CaLaAl3O7 in P21 | an estimate of Ce³⁺'s light (PBEsol ΔSCF and a learned potential's force constants, scaled to measurement) | estimated energy of Ce³⁺'s 5d-4f emission: 3.04 eV
La₃Zn₃Ge₂SbO₁₄ in #150 | an estimate of Ce³⁺'s light (r2SCAN+U ΔSCF and a learned potential's force constants, scaled to measurement) | estimated energy of Ce³⁺'s 5d-4f emission: 2.89 eV
Ca3Sc2Si3O12 in Ia-3d | an estimate of Ce³⁺'s light (PBEsol ΔSCF and a learned potential's force constants, scaled to measurement) | estimated energy of Ce³⁺'s 5d-4f emission: 2.36 eV
Cs₁₆Rb₈La₈H₄OF₄₂ in #1, site: La1 | an estimate of Ce³⁺'s light (r2SCAN+U ΔSCF and a learned potential's force constants, scaled to measurement) | estimated energy of Ce³⁺'s 5d-4f emission: 1.55 eV